| formula | symmetry | theory | remark | result | measured |
|---|---|---|---|---|---|
| Sc8RuPd5Cu2 | No. 129 | r2SCAN | the magnetic order is undecided | net spin moment 0.00 Bohr magnetons per atom | - |
| WC-type NbN | P-6m2 | PBEsol | - | modulus of rigidity (G) 226 GPa; Young modulus 555 GPa | NbN (hexagonal epsilon-NbN, P63/mmc): shear modulus 200.5 GPa (ceramic, 300 K, ultrasonic interferometry); NbN (ε, hexagonal, P63/mmc): Young's modulus 480 GPa |
| fergusonite LuNbO4 | No. 15 | PBEsol | without LO-TO splitting | highest-frequency Γ mode without LO–TO splitting 800 cm⁻¹ | - |
| FrNp2O7 | P2/m | r2SCAN | - | density-of-states mass of conduction electrons 32 m0; effective density of states at the conduction band edge at 300 K 4.5e+21 per cm³; splitting between the lowest CB and the next like-spin CB 0.81 eV; mh* (DOS) 32 m0; hole effective density of states (Nv) at 300 K 4.5e+21 per cm³; E(VB) − E(VB−1) in the spin channel of the valence-band maximum 0.47 eV | - |
| Tl3Y3NpSe8 | No. 166 | r2SCAN+rVV10 | - | Np–Se nearest-neighbor distance 2.84 angstrom; Y–Se nearest-neighbor distance 2.86 angstrom; Tl–Se nearest-neighbor distance 3.29 angstrom | - |
| Ba3In2Sn2 | No. 71 | r2SCAN | - | resistivity–mean free path product along the worst axis 470 ×10⁻¹⁶ Ω m² | - |
| Zn2FeWO6 | P1 | r2SCAN+U | - | W–O nearest-neighbor distance 1.85 angstrom; Zn–O nearest-neighbor distance 1.90 angstrom; Fe–O nearest-neighbor distance 2.02 angstrom | - |
| CoFeBr6 | No. 12 | r2SCAN+U+rVV10 shifted to the HSE06 gap | - | theoretical absorption onset energy minus bandgap 0.41 eV; direct optical absorption onset E_onset at 10 μm⁻¹ 0.83 eV; coefficient of direct absorption for 589 nm light 16 per μm; theoretical maximum power conversion efficiency of a 0.5 μm thick solar cell from direct absorption 0.2 % | - |